Computed values

chalcopyrite CuBSe2 (space group I-42d), +1% biaxial strain in the (001) plane by r2SCAN meta-GGA -> static dielectric constant 10
silver diphosphide (space group P2₁/c) by r2SCAN meta-GGA -> static dielectric constant 14
SrCu₂SiS₃Se (space group P1), +1.6% biaxial strain in the (001) plane, other dimensions held by r2SCAN meta-GGA -> static dielectric constant 11
Zn₄P₂IBr (space group I-4) by DFT (PBEsol) -> static dielectric constant 14
Al₂SiS (space group I-42d) by r2SCAN meta-GGA -> static dielectric constant 12
Al₅P₄As (space group I-4m2) by DFT (PBEsol) -> static dielectric constant 11
Sr₆MnIn(BO₃)₆ (space group P-1) by r2SCAN+U and HSE06 -> static dielectric constant 10
CsTlSe (space group C2/m) by DFT (PBEsol) -> static dielectric constant 10
sodium orthothiostannate (space group P-42₁c) by r2SCAN meta-GGA -> static dielectric constant 8
SmY2Ta3O12 (space group P2/c) by r2SCAN meta-GGA -> static dielectric constant 16
La₂Hf₂O₅Se₂ (space group I4/mmm) by r2SCAN meta-GGA -> static dielectric constant 16
CsLiTeCl₆ (space group P312), at 2 GPa by DFT (PBEsol) -> static dielectric constant 8
lanthanum dimolybdate (space group P1) by r2SCAN meta-GGA -> static dielectric constant 21
hafnium zirconate (space group Pmmn), 2 + 2 superlattice by DFT (PBEsol) -> static dielectric constant 68 [experiment: Hf0.5Zr0.5O2 (alloy): static permittivity = 61 (10 nm film, 1 kHz, zero bias, oxygen-deficient (0.1 s ozone dose), mixed orthorhombic/tetragonal, small-signal capacitance)]
NH4AsO2 (space group P21/c) by r2SCAN and r2SCAN+rVV10 -> static dielectric constant 7
CuInAl₄S₈ (space group R3m) by r2SCAN meta-GGA -> static dielectric constant 11
alpha-cristobalite germanium oxide, -0.5% biaxial strain in the (100) plane by r2SCAN meta-GGA -> static dielectric constant 5 [experiment: unstrained GeO2 (P42/mnm): static permittivity = 14.5 (single crystal, in the basal plane, infrared reflectance)]
HgBeTe₂ (space group Pmc2₁) by r2SCAN and r2SCAN+rVV10 -> static dielectric constant 14
bismuth orthoniobate (space group Cc) by r2SCANh -> static dielectric constant 66 [experiment: BiNbO4 (phase not stated): static permittivity = 43 (ceramic, at 4.3 GHz)]
NaI (space group Fm-3m) by r2SCAN meta-GGA -> static dielectric constant 7 [experiment: static permittivity = 7.28 (NaCl type)]
InAl₄As₄Sb (space group I-4m2) by DFT (PBEsol) (remark: doubtful) -> static dielectric constant 13
YBiO₄ (space group P2₁/c) by r2SCAN meta-GGA -> static dielectric constant 19
LiAg₃Ru₂O₆ (space group C2/m) by PBEsol+U -> static dielectric constant 14
HgZnS₂ (space group I-42d) by r2SCAN meta-GGA -> static dielectric constant 15
magnesium metavanadate (space group C2/m), +1.6% biaxial strain in the (001) plane by r2SCAN meta-GGA (remark: doubtful: this method may have relaxed the cell to another structure than the given one) -> static dielectric constant 12
neodymium scandium oxide (space group Pnma) by r2SCAN meta-GGA -> static dielectric constant 24 [experiment: static permittivity = 27 (perovskite, polycrystal)]
Mg₂RuH₆ (space group Fm-3m) by r2SCAN+D3(BJ) -> static dielectric constant 16
NaMg₂AlS₄ (space group I-42m), +2.4% biaxial strain in the (100) plane, other dimensions held by r2SCAN+D3(BJ) -> static dielectric constant 7
RbBaTiTaO₆ (space group Cmc2₁) by r2SCAN meta-GGA -> static dielectric constant 65
Mg₂LaBiO₆ (space group R-3) by DFT (PBEsol) -> static dielectric constant 17
zirconium triselenide (space group P2₁/m) by revPBE -> static dielectric constant 10